{"formula": "C3H5N7O2", "sg": "Cc", "xc": "r2SCAN+rVV10", "occupation n_2p per C atom": 2.2, "occupied C 2p band center relative to the valence band maximum [eV]": -6.02, "occupation n_1s per H atom": 0.5, "occupied H 1s band center relative to the valence band maximum [eV]": -7.55, "occupation n_2p per O atom": 4.3, "occupied O 2p band center relative to the valence band maximum [eV]": -4.27}
{"formula": "Ge6Ir7Y4", "sg": "Im-3m", "xc": "DFT-r2SCAN", "unscreened Drude plasma frequency ħω_p [eV]": 2.51, "position of the lowest plasmon resonance [eV]": 17.42, "total solar absorptance of an opaque surface [%]": 53, "daylight transmittance of a 10 nm film [%]": 17, "average interband dielectric loss factor ε″ over the 800–2500 nm band": 12}
{"formula": "AuLaPtSn2", "sg": "P2_1/m", "xc": "DFT-r2SCAN", "mass density [g/cm3]": 10.9}
{"formula": "Mg3N4SiSr", "sg": "I4_1/a", "xc": "DFT-r2SCAN", "low-frequency dielectric constant": 17.0}
{"formula": "Ba2Cl7Gd", "sg": "P2_1/c", "xc": "DFT-HSE06", "ε_inf": 3.13, "refraction index": 1.77, "double refraction": 0.022, "electronic zero-frequency reflectivity R(0)": 0.077, "electronic polarizability α_e [Å³ per formula unit]": 27.5}
{"formula": "Ge2SeS3", "sg": "Pmc21", "xc": "DFT (LDA)", "formation energy from the elements [eV atom⁻¹]": -0.14}
{"formula": "LiAgCu2O2", "sg": "Ibam", "xc": "DFT-r2SCAN", "theoretical band gap [eV]": 1.19}
{"formula": "skutterudite As3Co", "xc": "r2SCAN-L", "remark": "without LO-TO splitting", "ω_max(Γ) [cm^-1]": 308}
{"formula": "B6Ta2V3", "sg": "Cmmm", "xc": "DFT-r2SCAN", "unscreened Drude plasma frequency ħω_p [eV]": 4.22, "minimum unscreened plasma energy over polarizations [eV]": 3.82, "total solar absorptance of an opaque surface [%]": 42, "daylight transmittance of a 10 nm film [%]": 23, "average interband dielectric loss factor ε″ over the 800–2500 nm band": 37}
{"formula": "K4O8ScY3", "sg": "R-3m", "xc": "DFT-r2SCAN", "distance between the nearest scandium and oxygen atoms [angstrom]": 2.20, "distance between the nearest yttrium and oxygen atoms [angstrom]": 2.28, "distance between the nearest potassium and oxygen atoms [angstrom]": 2.75}
{"formula": "wurtzite GaN", "sg": "P63mc", "case": "+2% biaxial strain in the (10-10) plane", "xc": "DFT-r2SCAN", "mean atomic volume [Å^3/atom]": 11.8, "experiment": "unstrained GaN (P63mc): volume 11.52 Å³/atom (diffraction)"}
{"formula": "ordered Mg2Sn0.5Si0.5", "sg": "R-3m", "xc": "DFT-r2SCAN", "highest polar longitudinal optical phonon frequency [cm^-1]": 321}
{"formula": "AlSc5Zn4", "sg": "P4/mmm", "xc": "DFT (LDA)", "mean atomic volume [Å^3/atom]": 17.5}
{"formula": "B2Ru5SiTi2", "sg": "P4/mbm", "xc": "DFT-r2SCAN", "formation energy from the elements [eV atom⁻¹]": -0.74}
{"formula": "YTa3N6", "sg": "P21/m", "case": "holes", "xc": "r2SCAN with spin–orbit coupling", "remark": "The undoped crystal's own electrons and holes change the coefficient by 10 μV/K or more up to 10¹⁹ per cm³ at 900 K, and the second set's often at heavier doping and lower temperature too. Those values hang on the gap, and on giving electrons and holes the same relaxation time. r2SCAN usually makes a gap too narrow. HSE06 gives these bands a gap of 1.29 eV", "Seebeck coefficient at 300 K and a carrier concentration of 1e+18 cm⁻³ [μV/K]": 517, "Seebeck coefficient at 300 K and a carrier concentration of 1e+19 cm⁻³ [μV/K]": 325, "Seebeck coefficient at 300 K and a carrier concentration of 1e+20 cm⁻³ [μV/K]": 159, "Seebeck coefficient at 300 K and a carrier concentration of 1e+21 cm⁻³ [μV/K]": 53}
{"formula": "Nb2C(100) (Pnma) on a Nb3Ge(100) (Pm-3n) substrate", "xc": "r2SCAN+rVV10", "work of separation [J/m^2]": 4.77, "smallest cross-interface atomic separation [angstrom]": 2.19, "contact potential difference Φ(Nb2C) − Φ(Nb3Ge) [eV]": -0.13}
{"formula": "Bi2S3(100) (Pnma) on a Si(110) (Fd-3m) substrate", "xc": "r2SCAN+rVV10", "work of separation [J/m^2]": 1.23, "smallest cross-interface atomic separation [angstrom]": 2.16, "dipole-induced potential shift at the interface [eV]": -0.856}
{"formula": "ordered Ga1.5Al0.5O3", "sg": "R-3", "xc": "MACE-MPA-0 (machine-learned potential)", "maximum zone-centre vibrational frequency of the computational cell [cm^-1]": 720.4}
{"formula": "CsNaS", "sg": "P4/nmm", "xc": "r2SCAN with spin–orbit coupling", "r2SCAN-calculated gap including spin-orbit effects [eV]": 3.01}
{"formula": "rock-salt NZr", "xc": "DFT-r2SCAN", "polycrystalline Poisson's ratio ν (Hill average)": 0.253, "longitudinal acoustic velocity (polycrystalline average) [km/s]": 8.085, "transverse wave speed c_T in a polycrystalline solid [km/s]": 4.651, "Debye temperature Θ_D from the average sound velocity [K]": 670.4, "experiment": "Poisson's ratio 0.26, Debye temperature 515 K (calorimetric, heat capacity)"}
{"formula": "At3Ga2", "sg": "I4_1/amd", "case": "(110) biaxial strain, ε_∥ = +1.5%, ε_⊥ = 0", "xc": "DFT (LDA)", "remark": "doubtful", "mean density of states in a window of roughly ±0.2 eV centred on E_F [states/eV per atom]": 0.147}
{"formula": "N2WZn", "sg": "P6_3/mmc", "xc": "GW (G₀W₀@r2SCAN)", "theoretical band gap [eV]": 0.83}
{"formula": "Ge4Ir5La2", "sg": "Fmmm", "xc": "DFT-r2SCAN", "plasma frequency ω_p [eV]": 3.63, "rms electron group velocity at E_F [×10⁵ m/s]": 4.73, "figure of merit ρ_0λ [×10⁻¹⁶ Ω m²]": 19.6, "plasma frequency along the direction where it is lowest [eV]": 2.38, "largest principal value of ω_p [eV]": 5.29, "product of resistivity and electron mean free path along the most favourable axis [×10⁻¹⁶ Ω m²]": 10.2}
{"formula": "PtTeSe", "sg": "P3m1", "xc": "r2SCAN+rVV10", "theoretical band gap [eV]": 0.00}
{"formula": "AlCo6Ni", "sg": "P4/mmm", "xc": "DFT-PBEsol", "mean atomic volume [Å^3/atom]": 10.6}
{"formula": "Ag2F9K3Pd", "sg": "P-3m1", "xc": "DFT-r2SCAN", "energy above the convex hull [meV atom⁻¹]": 18, "atomization energy per atom [eV atom⁻¹]": 3.44, "mass density [g/cm3]": 4.18}
{"formula": "Ca2RhO4", "sg": "Cmmm", "xc": "DFT-r2SCAN", "occupation n_4d per Rh atom": 7.0, "Rh 4d-band center vs. E_F (occupied states) [eV]": -3.23, "occupation n_2p per O atom": 5.1, "O 2p-band center vs. E_F (occupied states) [eV]": -3.13}
{"formula": "AuPb on amorphous HfSiO4", "xc": "r2SCAN with HSE06 band edges", "remark": "a learned potential made the glass; doubtful", "φ_Bp [eV]": 4.516}
{"formula": "CuPSiZr", "sg": "P4/nmm", "xc": "DFT-r2SCAN", "a-axis lattice constant [angstrom]": 3.578, "unit-cell edge length c [angstrom]": 9.508, "mass density [g/cm3]": 5.833, "mean nearest-neighbour distance [angstrom]": 2.513, "experiment": "a = 3.567, c = 9.447 Å"}
{"formula": "NiSe4Ta2Te", "sg": "Cmcm", "xc": "r2SCAN+rVV10", "mean Bader charge on nickel atoms [e]": -0.03, "mean Bader charge on tantalum atoms [e]": 1.75, "mean Bader charge on tellurium atoms [e]": -0.36, "mean Bader charge on selenium atoms [e]": -0.77}
{"formula": "CuPbS7Y3", "sg": "P6_3", "xc": "DFT-HSE06", "formation energy from the elements [eV atom⁻¹]": -1.52}
{"formula": "AlBiCu2Se4", "sg": "I-42m", "xc": "r2SCAN+rVV10", "occupation n_6s per Bi atom": 2.0, "occupied Bi 6s band center relative to the valence band maximum [eV]": -11.06, "occupation n_6p per Bi atom": 2.3, "occupation n_3d per Cu atom": 9.8, "occupied Cu 3d band center relative to the valence band maximum [eV]": -1.84, "occupation n_3p per Al atom": 1.7}